Simulation summary

| Compound | Space group | System | Functional | Remark | Result | experimental value |
|---|---|---|---|---|---|---|
| amorphous La61Al29Ba10 oxide | - | - | r2SCAN+rVV10 | a learned potential made the glass | phonon entropy at room temperature 2.86 k_B per atom; zero-point vibrational energy (ZPVE) 59.5 meV per atom | - |
| spinel MnFe2O4 | Fd-3m | - | r2SCAN+U | - | V(300 K) 11.20 Å³/atom; density ρ at room temperature 4.88 g/cc; bulk modulus without zero-point or thermal effects 172 GPa; bulk modulus K at T = 0 K 168 GPa; bulk modulus K at room temperature 167 GPa; Cp at room temperature 138.6 J/(mol K) | volume 10.96 Å³/atom (diffraction), density 5 g/cm³ (spinel, X-ray density), bulk modulus 185 GPa (spinel), heat capacity 149.22 J/(mol K) (298 K) |
| Co2NiGe2 | Pmma | - | r²SCAN | - | energy above the hull (EAH) 29 meV per atom; cohesive energy (E_coh) 4.49 eV/atom; density of states at the Fermi level 0.46 per eV per atom; γ_bare 5.40 mJ/(mol K²); density ρ 8.71 g/cc | - |
| Hf4TiRu5 | P4/mmm | - | r²SCAN | - | energy above the hull (EAH) 19 meV per atom; cohesive energy (E_coh) 7.00 eV/atom; density of states at the Fermi level 0.19 per eV per atom; γ_bare 4.5 mJ/(mol K²); density ρ 12.84 g/cc; DFT+SOC formation energy -0.848 eV/atom | - |
| Cr4Al3 | I4/mmm | +1.6% biaxial strain in the (001) plane | PBEsol+DMFT | - | electronic specific-heat coefficient γ 33.005 mJ/(mol K²) | - |
| Y2AgGa3 | P3m1 | - | r²SCAN | - | energy above the hull (EAH) 27 meV per atom; cohesive energy (E_coh) 3.92 eV/atom; density of states at the Fermi level 0.21 per eV per atom; γ_bare 2.94 mJ/(mol K²); density ρ 6.56 g/cc | - |
| Sr3AgFe2O8 | Pmm2 | - | r2SCAN+U | - | energy above the hull (EAH) 24 meV per atom; density of states at the Fermi level 0.11 per eV per atom; γ_bare 3.6 mJ/(mol K²); density ρ 5.66 g/cc | - |
| Ag2CdSnTe2Se2 | Fmm2 | - | r2SCAN+rVV10 | - | energy above the hull (EAH) 49 meV per atom; cohesive energy (E_coh) 2.98 eV/atom; density of states at the Fermi level 0.004 per eV per atom; γ_bare 0.08 mJ/(mol K²); density ρ 5.89 g/cc; DFT+SOC formation energy -0.286 eV/atom | - |
| CuTaNbTe4 | Pm | - | r²SCAN | - | energy above the hull (EAH) 42 meV per atom; cohesive energy (E_coh) 4.30 eV/atom; density of states at the Fermi level 0.43 per eV per atom; γ_bare 7.07 mJ/(mol K²); density ρ 8.10 g/cc; DFT+SOC formation energy -0.388 eV/atom | - |
| La8In2Al | C2/m | - | r²SCAN | - | energy above the hull (EAH) 44 meV per atom; cohesive energy (E_coh) 3.95 eV/atom; density of states at the Fermi level 0.95 per eV per atom; γ_bare 24.6 mJ/(mol K²); density ρ 6.23 g/cc | - |
| MgAg6Zn5 | Immm | - | r²SCAN | - | energy above the hull (EAH) 15 meV per atom; cohesive energy (E_coh) 2.26 eV/atom; density of states at the Fermi level 0.22 per eV per atom; γ_bare 6.2 mJ/(mol K²); density ρ 8.72 g/cc | - |
| VTiMoS6 | P3m1 | on the lattice of WTiMoS6 | PBEsol+DMFT | - | electronic specific-heat coefficient γ 12.600 mJ/(mol K²) | - |
| Ni5Ge3 | Cmmm | - | r²SCAN | - | energy above the hull (EAH) 92 meV per atom; cohesive energy (E_coh) 4.54 eV/atom; density of states at the Fermi level 0.45 per eV per atom; γ_bare 8.48 mJ/(mol K²); density ρ 9.04 g/cc | - |
| Ag5AuF4 | Cm | - | r²SCAN | - | vibrational entropy at 50 K 66 J/(mol K); vibrational entropy at 100 K 155 J/(mol K); vibrational entropy at 200 K 291 J/(mol K); vibrational entropy at 298 K 382 J/(mol K); vibrational entropy at 600 K 551 J/(mol K); vibrational entropy at 1000 K 677 J/(mol K) | - |
| Cu3Ga | Pm-3m | - | r²SCAN | - | energy above the hull (EAH) 10 meV per atom; cohesive energy (E_coh) 3.73 eV/atom; density of states at the Fermi level 0.28 per eV per atom; γ_bare 2.60 mJ/(mol K²); density ρ 8.91 g/cc | - |
| Cs2CeBr4Cl2 | C2/m | - | r2SCAN+rVV10 | - | constant-volume heat capacity at 50 K 138.6 J/(mol K); constant-volume heat capacity at 100 K 187.2 J/(mol K); constant-volume heat capacity at 200 K 212.4 J/(mol K); constant-volume heat capacity at 298 K 218.7 J/(mol K); constant-volume heat capacity at 600 K 223.2 J/(mol K); constant-volume heat capacity at 1000 K 224.1 J/(mol K) | - |